Q: What does r2SCAN+rVV10 give for La6AsSe5 [C2/m]?
A: The atomic volume is 28.3 Å³ per atom.

Task: estimate the r2SCAN meta-GGA result for Y5Sc4Pt4 [I4/m].
Answer: ρλ along the worst axis 34.1 ×10⁻¹⁶ Ω m² and spin polarisation of the current 5 %

Task: estimate the r2SCAN+U result for Ca2FeTa2O8 [C2/c].
Answer: Bader volume averaged over Ca sites 11.5 Å3, Bader volume averaged over Fe sites 10.6 Å3, Bader volume averaged over Ta sites 9.5 Å3 and Bader volume averaged over O sites 13.7 Å3

Task: estimate the r2SCAN+rVV10 result for BaSrRhAs [Amm2].
Answer: plasma frequency ω_p 0.69 eV, rms band velocity at the Fermi level 2.43 ×10⁵ m/s, ρ_0λ product 299 ×10⁻¹⁶ Ω m², plasma frequency along the direction where it is lowest 0.44 eV, ω_p,max 0.98 eV and best-axis ρλ 203 ×10⁻¹⁶ Ω m²

Q: What does r2SCAN meta-GGA give for CuAu5Ga4 [C2/m]?
A: The ε′(633 nm) is -18 and the absorptive part ε_2 of the complex permittivity for 633 nm light is 20.

Task: estimate the r2SCAN meta-GGA result for NbNiRuGa [I-4m2].
Answer: atomic volume 13.9 Å³ per atom

Task: estimate the r2SCAN meta-GGA result for Hf3Rh4Si4 [Immm].
Answer: average Bader charge of Hf 1.72 e, average Bader charge of Rh -1.14 e and average Bader charge of Si -0.15 e

Task: estimate the r2SCAN meta-GGA result for Ta3CAs [Cmcm].
Answer: EFG tensor eigenvalue V_zz for C -1.21 ×10²¹ V/m², asymmetry parameter η of the C EFG tensor 0.03, EFG tensor eigenvalue V_zz for As -6.01 ×10²¹ V/m², asymmetry parameter η of the As EFG tensor 0.51, absolute value of the nuclear quadrupole coupling constant of arsenic 45.2 MHz and highest-frequency As NQR line 23.6 MHz

Task: estimate the r2SCAN+rVV10 result for In3SeS3 [R-3m].
Answer: shear modulus G 25 GPa and Young modulus 66 GPa

Task: estimate the r2SCAN+rVV10 result for CaIrSn [Pnma].
Answer: bulk modulus 102 GPa

Task: estimate the r2SCAN meta-GGA result for Ag3AlS4 [Fmm2].
Answer: calculated energy band gap 0.00 eV

Q: What does r2SCAN meta-GGA give for Ba3Ag2In3 [C2/m]?
A: The Bader volume averaged over Ba sites is 31.3 Å3, the Bader volume averaged over Ag sites is 27.6 Å3 and the Bader volume averaged over In sites is 40.7 Å3.

Q: What does r2SCAN meta-GGA give for BaAcS2 [R-3m]?
A: The magnetic moment is 0.00 Bohr magnetons per atom.

Task: estimate the HSE06 with spin–orbit coupling result for CuAu-ordered Ga2AsP.
Answer: Seebeck tensor component S_cc at 900 K without doping -261 μV K⁻¹

Q: What does r2SCAN meta-GGA give for Pd4Ag3Au2 [C2/m]?
A: The CIE L* is 81, the a* coordinate in CIELAB color space is 1, the color parameter b* is 4 and the chroma (C*_ab) is 4.

Task: estimate the rev-vdW-DF2 result for aluminum nitride (AlN) [F-43m] (remark: without LO-TO splitting).
Answer: top zone-centre optical mode 648 cm^-1
Measurements on AlN (F-43m) find a highest zone-centre phonon of 646 cm⁻¹ (film, infrared spectroscopic ellipsometry).